Calculated properties

tetragonal CoNi2PdN [P4/mmm] by r²SCAN => occupation n_3d per Co atom 7.5, E_F-referenced center of mass of the occupied Co 3d partial DOS -2.87 eV, occupation n_3d per Ni atom 8.7, E_F-referenced center of mass of the occupied Ni 3d partial DOS -2.03 eV, occupation n_4d per Pd atom 9.4, E_F-referenced center of mass of the occupied Pd 4d partial DOS -2.79 eV
La2AuS4 [P21/c] by r²SCAN => formation energy per atom -1.80 eV atom⁻¹
alpha-diplatinum silicide, -1% uniaxial strain along [001] by MACE-MPA-0 (machine-learned potential) (remark: without LO-TO splitting) => highest optical phonon frequency at Γ 307 1/cm
orthorhombic Cs2HgSe2 [Pbam], on the r2SCAN+rVV10 structure by r2SCAN0 => calculated E_gap 3.73 eV [measured: optical gap = 3.0 eV (at an unstated temperature, by diffuse reflectance, on a powder)]
tetragonal VMo3 [P4/mmm] by HSE06 => calculated E_gap 0.00 eV
cubic hafnium vanadate [Pa-3], missing O atom (Va_O), site 24d at 0.06 0.7 0.41 by r2SCAN with HSE06 band edges (remark: further charges may be stable) => zero-phonon line for hole capture in charge state +1 3.16 eV, mean energy of the phonons coupled to hole capture by a centre of charge +1 99 meV, photoluminescence peak energy for radiative recombination of a valence-band hole with the defect in charge state +1 2.53 eV
monoclinic Ag5PaS5 [C2/m] by r²SCAN => energy above the convex hull 20 meV/atom, E_coh per atom 3.86 eV atom⁻¹, volumetric mass density 6.87 g/cm3, formation enthalpy with spin-orbit coupling -0.636 eV atom⁻¹
hexagonal ZrAuCu(11-20) slab [P-6m2], 6.7 Å film by PBEsol => specific surface energy 2.07 J/m²
rhombohedral Ga2Al5As2Sb5 [R3m] by r²SCAN => frequency of the lowest Γ-point optical mode (negative values denote imaginary frequencies) 31.19 1/cm
orthorhombic SrIr2Zn5 [Immm] by r²SCAN => abs. cross section per particle volume (small sphere in water, 400–700 nm) 21 μm²/μm³, abs. cross section per particle volume (small sphere in water, 700–1350 nm) 7.1 μm²/μm³
La2Ir5Ga2 [R-3m] by r²SCAN => ε_2 at 0.5 eV excluding the intraband (Drude) term 101, ε_2 at 0.75 eV excluding the intraband (Drude) term 68, ε_2 at 1 eV excluding the intraband (Drude) term 51, ε_2 at 1.25 eV excluding the intraband (Drude) term 48, ε_2 at 1.5 eV excluding the intraband (Drude) term 39, ε_2 at 2 eV excluding the intraband (Drude) term 22
rhombohedral Sr2Cu12Zn5 [R-3m] by r²SCAN => formation energy per atom -0.07 eV atom⁻¹
tetragonal Cs2SrU2O7 [I4/mmm] by r2SCAN+U => density-of-states mass of conduction electrons 11 mₑ, N_c at 300 K 8.7e+20 cm⁻³, separation between the lowest conduction band and the next one of the same spin 0.00 eV, valence band DOS mass 40 mₑ, effective density of states for holes at T = 300 K 6.3e+21 cm⁻³, energy offset ΔE to the next same-spin valence band 0.00 eV
monoclinic HfZr2BC [C2/c] by HSE06 => volume 16.1 Å³ per atom
tetragonal La5In3 [I4/mcm] by r²SCAN => volumetric mass density 6.50 g/cm3
tetragonal ordered In0.8Al0.2P [I-4m2] by PBEsol => frequency of the lowest Γ-point optical mode (negative values denote imaginary frequencies) 53.95 1/cm
triclinic Sr3Al4O9 [P-1] by r²SCAN => ε(0) 8.3
orthorhombic LiGdO2(001) slab [Pnma], 7.9 Å film by PBEsol+SOC => specific surface energy 1.80 J/m²
monoclinic CuNb3O8 [C2/c] by PBEsol => orientationally averaged effective hole mass (harmonic average) 2.226 mₑ, G_VRH 49.28 GPa, modulus of elasticity (Hill average) 132.6 GPa, ν_VRH 0.346, isotropic aggregate V_P 6.053 km/s
monoclinic BaAs2Cl8 [C2/m] by TASK => calculated E_g^dir 3.920 eV
trigonal NaLiPdF6 [P312] by SevenNet-0 (machine-learned potential) => elastic stiffness c44 15.40 GPa, ν_VRH 0.298, isotropic aggregate V_P 3.857 km/s, transverse elastic wave velocity in the polycrystal 2.067 km/s, θ_D^el 290.9 K
tetragonal Y2Si3O3N4 [P-42_1m] by r²SCAN => formation energy per atom -2.34 eV atom⁻¹
Cs3AsO3S [P21/m] by r2SCAN+rVV10 => EFG tensor eigenvalue V_zz for As 5.07 ×10²¹ V/m², arsenic electric field gradient (EFG) asymmetry parameter 0.23, magnitude of the As quadrupole coupling constant 38.1 MHz, position of the highest-frequency peak in the arsenic NQR spectrum 19.2 MHz, EFG tensor eigenvalue V_zz for S 17.8 ×10²¹ V/m², sulfur electric field gradient (EFG) asymmetry parameter 0.01
rhombohedral BaMgAuAg [R3m] by MACE-MPA-0 (machine-learned potential) => volume 28.5 Å³ per atom